Within r²SCAN, InBr (Cmcm) is found to have a largest principal effective mass of holes of 1.04 m0, an energy separation to the next band at the valence band maximum of 1.35 eV, a minimum energy separation to the next conduction band for states near the CBM of 1.13 eV and a smallest separation ΔE_min to the next band for near-edge hole states of 1.16 eV.
Within r2SCAN+rVV10, marcasite-type MnSb2 (Pnnm) is found to have a density ρ of 6.98 g cm⁻³, an energy above the lowest-energy combination of other phases of 29 meV per atom, a cohesive energy of 3.15 eV/atom and a D(E_F) of 0.33 per eV per atom.
Within PBEsol+DMFT at 600 K with a fixed double counting, paramagnetic, CuCo3S4 (No. 121) (double counting: fixed, kelvin: 600) is found to have a band gap of the paramagnetic state from DMFT of 0.0 eV, a correlation-induced mass enhancement calculated with DMFT of 3.4, a linear specific-heat coefficient γ (DMFT, per f.u.) of 81.0 mJ/(mol K²), a max. long-lived local moment m_z (DMFT, PM phase) of 1.5 μ_B and a maximum DMFT instantaneous local moment √⟨m_z²⟩ of 1.97 μ_B.
AuZnGe (No. 216) was studied in DFT-LDA, where its density ρ equals 10.35 g cm⁻³ and its D(E_F) equals 0.27 per eV per atom.
Within PET-MAD-S 1.6 (machine-learned potential), Au2S (No. 224) is found to have a compression modulus of 69 GPa. When it is measured, the bulk modulus is 18.6 GPa (cubic cuprite-type, powder, 300 K, diamond-anvil cell synchrotron XRD).
NbSiAs (No. 129) was studied in PET-OMAD, quasi-harmonic to first order (on a structure that the potential relaxed and DFT didn't), where its α_L (directional avg., 300 K, ML potential) equals 10.0 ppm/°C, its mean linear thermal expansion coefficient from 300 to 1000 K predicted by a machine-learning potential equals 10.8 ppm/°C, its mean Grüneisen constant at 300 K using a machine-learned force field equals 1.84, its MLIP-predicted coefficient of thermal expansion α_a at 300 K equals 10.5 ppm/°C, its MLIP-predicted axial thermal expansion coefficient α_b at 300 K equals 10.5 ppm/°C and its coefficient of linear thermal expansion parallel to c at 300 K (machine learning force field) equals 9.0 ppm/°C.
Within r²SCAN, ordered CdS0.5Te0.5 (No. 166) is found to have a density of states within about 0.2 eV of the Fermi energy of 0.203 states/eV per atom and a mean Fermi speed of 4.890 10⁵ m/s.
Within r²SCAN, Sr3OI3Cl (No. 2) is found to have an E_form of -2.39 eV/atom.